1. HfCuNaSe3 (Pnma, no. 62): HSE06 computed least direct gap 1.11 eV, computed band gap with spin-orbit coupling 1.08 eV; vs experiment: HfCuNaSe3 (P21/m): band gap 1.3 eV (powder, diffuse reflectance)
2. cubic Laves phase Zn2Hf, (001)-plane biaxial strain: +0.8%: PBEsol density 10.76 g/cm³, mean distance to the nearest neighbour 2.702 Å, shortest distance from Zn to its first shell of neighbours 2.559 Å, longest distance from Zn to its first shell of neighbours 2.577 Å, strain normal to the (001) plane -0.620 %
3. RhNaO2 (R-3m, no. 166), temperature: 300: Boltzmann equation in PET-MAD, on a structure that the potential relaxed and DFT didn't share of the lattice thermal conductivity that is tunnelling between modes at 300 K by the Boltzmann equation in a learned potential 0.0 %, share of the heat-carrying phonons' scattering that is by four-phonon collisions at 300 K by the Boltzmann equation in a learned potential 10 %, free path beyond which half of the heat is carried at 300 K by the Boltzmann equation in a learned potential 68.3 nm
4. LuLiSe2 (P4/mmm, no. 123): HSE06 volume 21.9 Å³/atom
5. Bi2CaBr2 (P-3m1, no. 164): r²SCAN+rVV10, averaged at 300 K mean hole mass 0.37 mₑ
6. fluorite-type Ga2Au, (001)-plane biaxial strain: +1.5%: PBEsol (remark: doubtful) energy relative to the unstrained cell 2.301 meV/atom
7. Zn2MgSSe2 (I-4m2, no. 119): mBJ computed band gap 3.41 eV
8. Ga2InScN4 (Pm, no. 6), N-site C (site 4 of 4), on 1 of 16 sublattice sites: MACE-MPA-0 (machine-learned potential) substitution energy 2.40 eV
9. Ga2O3 (Pbcn, no. 60), spin-unpolarized: r²SCAN+U volume 9.4 Å³/atom; vs experiment: Ga2O3 (C2/m): volume 10.44 Å³/atom (273 K, diffraction)
10. MoTa3B4 (Pmm2, no. 25): PBE density 12.74 g/cm³, energy above competing phases 3 meV/atom, cohesive energy 7.71 eV/atom, states at Fermi level 0.34 per eV per atom
11. CdCa2Sb2 (Cmc2_1, no. 36): r²SCAN+rVV10 volume 29.3 Å³/atom; vs experiment: CdCa2Sb2 (Pnma): volume 29.25 Å³/atom (120 K, diffraction)
12. BiSbSTe2 (R3m, no. 160), sheet, 3-layer: PBE+D3(BJ) cleavage energy 0.63 J/m2
13. OsMn2K3H9 (R-3m, no. 166): r²SCAN+rVV10 largest atomic moment 3.63 μB, magnetisation 0.00 T, lead of parallel spins over the best other order -45 meV per magnetic atom
14. SiC (P-6m2, no. 187): r2SCAN mean electron effective mass 0.38 m_e; vs experiment: SiC (α, P63mc): electron mass 0.6 m_e (averaged effective mass)
15. Au3MgCa2P3 (P6_3/mmc, no. 194): r2SCAN density 7.37 g/cm³, energy above competing phases 53 meV/atom, cohesive energy 3.72 eV/atom, states at Fermi level 0.07 per eV per atom
16. Sr2AuN (Cmcm): r2SCAN volume 23.5 Å³/atom; vs experiment: volume 23.61 Å³/atom (diffraction)
17. Si: silicon with 1 As added and 2 Si removed, structure c27df4: r2SCAN energy from the start -1.00 eV
18. MoHfSi (P3m1, no. 156): PBEsol phonon-limited resistivity at 300 K 41.4 μΩ cm
19. CaV4O5 (I4/m): r2SCAN density 5.11 g/cm³, energy above competing phases 65 meV/atom, cohesive energy 5.89 eV/atom
20. pyrite-type RuS2 (Pa-3): PET-OMAD-S (machine-learned potential) bulk modulus 173 GPa
21. RbCoGe2O6 (P-31m): r²SCAN+rVV10 shear modulus 43 GPa, Young's modulus 110 GPa
22. Be2K2O3 (I2_13, no. 199): r²SCAN+rVV10 volume 15.0 Å³/atom
23. Ni9O10 (P4/m): r²SCAN+U density 6.40 g/cm³, states at Fermi level 0.29 per eV per atom
24. BiLi3 (Fm-3m, no. 225), keeping the Li3Sb lattice: rev-vdW-DF2 computed smallest direct gap 1.523 eV